DFT results

We ran PET-OMAD-S (machine-learned potential) on monoclinic Nb-Mo compound NbMo (P2_1/m, #11) and found that its ΔEf is -0.07 eV atom⁻¹.

We ran r2SCAN on the cubic MgO2 (100) surface and found that its valence band maximum below the vacuum level is 5.91 eV.

When hexagonal Sr-Y-Pd-Ga compound SrYPd4Ga2 (P-6m2, #187) is calculated with PBEsol, the crystal density is 7.88 g cm⁻³ and the N(EF) is 0.48 per eV per atom.

When tetragonal potassium calcium fluoride K2CaF4 (I4/mmm, #139) is calculated with PBEsol (remark: doubtful), the directionally averaged hole effective mass (harmonic mean) is 4.798 mₑ.

We ran HSE06 on BaOsO5 (R32) and found that its calculated bandgap is 3.17 eV.

We ran r2SCAN on monoclinic RbSbCl6 (C2/c, #15) and found that its net magnetization is 0.00 μB per atom.

When orthorhombic Nd-Tl compound NdTl (Cmcm, #63) is calculated with PBE (remark: 4f levels left out), the calculated bandgap is 0.00 eV.

When the wurtzite AlSb (10-10) surface (P6_3mc, #186) (slab thickness = 11.3 Å) is calculated with PBE0@PBE, the calculated minimum direct band gap is 2.352 eV. As measured, bulk AlSb (phase not stated) has a smallest direct gap of 2.3 eV (0 K, at zone centre).

We ran at 0 K, r²SCAN on BeSO4 (I-4) and found that its largest component of the clamped Pockels tensor is 0.69 pm/V, its max. n³r^S/ε (ε parallel to the field) is 0.58 pm/V and its clamped (n³r)_max is 2.5 pm/V.

When alpha-NaVO3 (C2/c) is calculated with r²SCAN+rVV10, the K0 is 37 GPa.

We ran VASP (PBEsol) on Si:B ([B] = 10^19.55 cm⁻³) grown at 1200 °C (remark: in holes, at the solubility limit) and found that its base-10 logarithm of the doping limit per cm³ is 20.22.

We ran HSE06 on trigonal Li6O(O2)2 (P31m, #157) and found that its calculated Eg^dir is 4.83 eV.

We ran r2SCAN on trigonal titanium molybdenum silicide TiMoSi (P3m1, #156) and found that its lowest ω_opt(Γ) (< 0 if imaginary) is 150.4 1/cm.

We ran r²SCAN+rVV10 on tetragonal hafnium gallium antimonide Hf2GaSb3 (P-4m2, #115) and found that its average volume per atom is 21.9 A^3/atom.

When cubic cesium indium aluminum fluoride Cs2InAlF6 (Fm-3m, #225) is calculated with the Bethe-Salpeter equation (on r²SCAN's bands), the lowest singlet exciton binding energy from the Bethe–Salpeter equation is 1.438 eV, the splitting between the lowest singlet and the lowest bright exciton is 0.000 meV, the first bright exciton's total oscillator strength is 13.42 per nm³, the f_osc (first bright exciton, optimal polarization) is 13.4 per nm³ and the energy of the lowest singlet exciton relative to the lowest triplet is 1863.4 meV.

When beta-Bi2O3 is calculated with r²SCAN+rVV10, the average volume per atom is 16.7 A^3/atom. Experiment gives Bi2O3 (P-421c) a volume of 16.91 Å³/atom (diffraction).

We ran PBE on orthorhombic yttrium platinum silicide YPtSi (Pnma, #62) and found that its net magnetization is 0.00 μB per atom.

We ran PET-OMAD-S (machine-learned potential) on face-centered cubic Au (at p = 3 GPa) and found that its G_Hill is 21.14 GPa, its E_VRH is 60.98 GPa, its C11 is 194.4 GPa, its C12 is 167.7 GPa, its C44 is 28.77 GPa and its ν_VRH is 0.443. As measured, Au (Fm-3m) at ambient pressure has a shear modulus of 27.8 GPa (298 K) and a C12 of 157 GPa (single crystal, 298 K, adiabatic). As measured, Au (fcc, Fm-3m) at ambient pressure has a Young's modulus of 78 GPa, a C11 of 186 GPa, a C44 of 42 GPa and a Poisson's ratio of 0.42 (as drawn).

We ran r²SCAN+rVV10 on CaHI (P4/nmm) and found that its crystal density is 3.97 g cm⁻³, its energy relative to competing phases is -33 meV/atom and its cohesive energy is 3.31 eV atom⁻¹. In experiments on it, the density is 3.76 g/cm³ (PbFCl type).

We ran HSE06 on triclinic CaMg5Te2O12 (P1, #1) and found that its calculated bandgap is 4.96 eV.

We ran r2SCAN on rhombohedral titanium molybdenum vanadium carbide TiMoVC2 (R3m, #160) and found that its ab-plane electron-phonon resistivity at 300 K is 20.67 μΩ cm, its phonon-limited resistivity along the c axis at 300 K is 19.48 μΩ cm, its electron-phonon coupling constant λ is 0.345 and its mean free path of electrons at 300 K is 7.383 nm.

We ran WC on 3R-CuInO2 (remark: doubtful) and found that its directionally averaged hole effective mass (harmonic mean) is 2.574 mₑ.

We ran HSE06 on rhombohedral KOH (R3m, #160) and found that its calculated Eg^dir is 5.38 eV.

When hexagonal TaNb2CN2 (P-6m2, #187) is calculated with PBEsol (remark: doubtful), the unscreened plasma frequency along c is 1.828 eV.

We ran r2SCAN on cubic potassium lithium bromide KLi3Br4 (Pm-3m, #221) and found that its me* is 0.39 mₑ.

We ran HSE06@PBE on rhombohedral HfSiC2 (R3m, #160) (under uniaxial strain of +1% in the [0001] direction) and found that its calculated bandgap is 2.07 eV.

We ran LDA on rhombohedral GaBAsSb (R3m, #160) (biaxially strained by +0.8% in the (0001) plane) and found that its energy difference ΔE with respect to the unstrained lattice is 1.608 meV/atom and its average of the two in-plane principal stresses (tension taken as positive) is 1.608 GPa.

When orthorhombic SrOsO2N (Ima2, #46) is calculated with r2SCAN, the calculated bandgap is 0.00 eV.

When fcc Cu is calculated with SevenNet-0 (machine-learned potential), the average volume per atom is 11.8 A^3/atom. In experiments on it, the volume is 11.49 Å³/atom (180 K, diffraction).

We ran PBEsol on PtCu (I41/amd) and found that its unit cell dimension a is 3.756 Å, its c is 7.586 Å, its crystal density is 16.05 g cm⁻³ and its nearest-neighbor distance averaged over all atoms is 2.656 Å. In experiments on PtCu (rhombohedral mineral, R-3m), the density is 15.63 g/cm³ (calculated from X-ray cell).

When tetragonal vanadium hydride VH2 (I4/mmm, #139) is calculated with r2SCAN, the net magnetization is 0.00 μB per atom.

We ran r2SCAN on monoclinic potassium molybdenum oxide K2MoO4 (C2/m, #12) and found that its average volume per atom is 18.1 A^3/atom. In the lab, it shows a volume of 18.21 Å³/atom (diffraction).